Ba2PdAuBi2 in P-6m2 by r2SCAN+rVV10 → E_hull 0.0 meV atom⁻¹, E_coh 3.85 eV atom⁻¹, DOS at EF 0.25 per eV per atom, bare Sommerfeld coefficient 3.60 mJ/(mol K²), density ρ 8.64 g cm⁻³, formation energy with SOC -0.865 eV atom⁻¹
IrNi4Ca2Sb3 in P-4m2, tetragonal by DFT-r2SCAN → E_hull 80 meV atom⁻¹, E_coh 4.20 eV atom⁻¹, DOS at EF 0.75 per eV per atom, bare Sommerfeld coefficient 17.8 mJ/(mol K²), density ρ 7.84 g cm⁻³, formation energy with SOC -0.442 eV atom⁻¹
Ti5Si2Te in I4/mcm by DFT-r2SCAN → E_hull 0.0 meV atom⁻¹, E_coh 5.15 eV atom⁻¹, DOS at EF 0.68 per eV per atom, bare Sommerfeld coefficient 12.80 mJ/(mol K²), density ρ 5.39 g cm⁻³, formation energy with SOC -0.767 eV atom⁻¹
FeMnW in R-3m, rhombohedral by DFT-r2SCAN → E_hull 142 meV atom⁻¹, E_coh 5.15 eV atom⁻¹, DOS at EF 0.77 per eV per atom, bare Sommerfeld coefficient 5.43 mJ/(mol K²), density ρ 12.83 g cm⁻³, formation energy with SOC 0.149 eV atom⁻¹
glassy In14As5Se72Te9 by r2SCAN+rVV10 (remark: a learned potential made the glass) → vibrational contribution to the entropy at 300 K 5.30 k_B per atom, zero-point energy (ZPE) 23.1 meV atom⁻¹
Au2InAlSe4 in I-4 by r2SCAN+rVV10 → E_hull 121 meV atom⁻¹, E_coh 3.53 eV atom⁻¹, DOS at EF 0.003 per eV per atom, bare Sommerfeld coefficient 0.048 mJ/(mol K²), density ρ 6.93 g cm⁻³, formation energy with SOC -0.418 eV atom⁻¹
Ag2AuF6 in C2/c by DFT-r2SCAN → E_hull 70 meV atom⁻¹, E_coh 2.84 eV atom⁻¹, DOS at EF 0.14 per eV per atom, bare Sommerfeld coefficient 2.97 mJ/(mol K²), density ρ 6.15 g cm⁻³, formation energy with SOC -1.246 eV atom⁻¹
PdY2Te in Cmcm, orthorhombic by r2SCAN+rVV10 → E_hull 39 meV atom⁻¹, E_coh 5.11 eV atom⁻¹, DOS at EF 0.71 per eV per atom, bare Sommerfeld coefficient 6.72 mJ/(mol K²), density ρ 6.66 g cm⁻³, formation energy with SOC -1.198 eV atom⁻¹
AlCu5Zr6 in Immm, orthorhombic by DFT-r2SCAN → E_hull 75 meV atom⁻¹, E_coh 4.93 eV atom⁻¹, DOS at EF 0.71 per eV per atom, bare Sommerfeld coefficient 20.0 mJ/(mol K²), density ρ 6.97 g cm⁻³
scheelite-type CaMoO4 in I41/a by DFT-PBEsol → αV/3 (300 K) 12.46 ×10⁻⁶ K⁻¹, Gruneisen gamma at 300 K 1.244, Cp at 300 K 115.08 J/(mol K), S_298.15 123.06 J/(mol K); vs measured: linear thermal expansion coefficient 15.9 10⁻⁶/K (scheelite, polycrystal, 298 to 1123 K, dilatometry), Grüneisen parameter 0.884 (293 K, Hill average from single-crystal elastic constants), heat capacity 115 J/(mol K) (298.15 K, low-temperature calorimetry), standard entropy 122.6 J/(mol K) (single crystal, 298 K)
Co2La2I in P-6m2, hexagonal by PBEsol+DMFT → Sommerfeld coefficient γ 17.110 mJ/(mol K²)
BaCa4Ge3 in P4/mmm by DFT-r2SCAN → E_hull 85 meV atom⁻¹, E_coh 3.40 eV atom⁻¹, DOS at EF 0.36 per eV per atom, bare Sommerfeld coefficient 6.80 mJ/(mol K²), density ρ 3.48 g cm⁻³